First-principles data

Compound, Symmetry, System, observed, Functional, Remark, Result
trigonal Li2MnO2, "P-3m1, #164", -, -, HSE06, -, computed least direct gap 4.44 eV
cubic NbO, "Pm-3m, #221", at 6 GPa, "NbO (ordered defect NaCl, Pm-3m) at ambient pressure: Debye temperature 657 K (calorimetric, extrapolated to 0 K)", PET-OMAD-S (machine-learned potential), -, longitudinal speed of sound in a polycrystal 7.569 km/s; transverse speed of sound in a polycrystal 4.076 km/s; elastic Debye temperature 591.8 K
monoclinic NiP2, -, -, optical gap 0.73 eV (298 K), PBEsol, -, computed band gap 0.21 eV
hexagonal TaSeS, "P63mc, #186", -, -, vdW-DF3-opt2, -, magnetic moment 0.00 μB per atom
rhombohedral ordered In0.5Al0.5P(11-20) surface, "R3m, #160", 8.0 Å film, "In0.5Al0.5P (alloy, F-43m): smallest direct gap 2.69 eV (film, 5 K)", HSE06, -, computed band gap 2.11 eV
Pt2CuAg, P4/mmm, -, -, optB88-vdW, doubtful: it includes the strain energy of another functional's geometry, formation energy 0.02 eV per atom
tetragonal rutile SnO2, -, -, electron mass 0.3 m_e (density-of-states), PW91, -, electron effective mass 0.16 electron masses
Na2MgSnTe4, Pmn21, -, -, the Wannier-Mott model (on r2SCAN's masses and permittivity), -, radius of the exciton by the Wannier-Mott model 11.6 Å; binding energy of the exciton by the Wannier-Mott model 0.122 eV
orthorhombic HgAu2S2, "P212121, #19", -, -, r2SCAN+rVV10, -, density 9.60 g/cm³; energy above competing phases 5 meV/atom; cohesive energy 3.04 eV/atom
SiGe, Pmna, +1.5% shear strain between [100] and [010], "Si0.5Ge0.5 (diamond-type random alloy, Fd-3m): highest zone-centre phonon 490 cm⁻¹ (film, 300 K, Raman scattering)", Tersoff (force field), without LO-TO splitting, highest zone-center phonon 518 cm⁻¹
tetragonal MnSb2O4, "P42/mbc, #135", -, -, r2SCAN, -, formation energy -1.58 eV per atom
cubic BAs, F-43m, "+3% biaxial strain in the (001) plane, other dimensions held", "unstrained BAs (zincblende, F-43m): band gap 1.82 eV", GLLB-SC, -, computed band gap 1.22 eV
OsTe2, Pnnm, -, OsTe2 (Pa-3): volume 21.81 Å³/atom (diffraction), r2SCAN, -, volume 23.2 Å³ per atom
orthorhombic Cu3O4, "Cmmm, #65", -, -, r2SCAN+rVV10, -, largest atomic moment 0.34 μB; magnetisation 0.14 T; size of the spin polarisation at Fermi level 63 %; lead of parallel spins over the best other order 16 meV per magnetic atom
rhombohedral Sr2CuO2I, "R-3m, #166", -, -, r2SCAN+rVV10, -, formation energy -2.16 eV per atom
zinc-blende GaAs, F-43m, +2.4% uniaxial strain along [110], -, vdW-DF-cx, -, lowest optical phonon at the zone centre (negative if imaginary) 253.1 cm⁻¹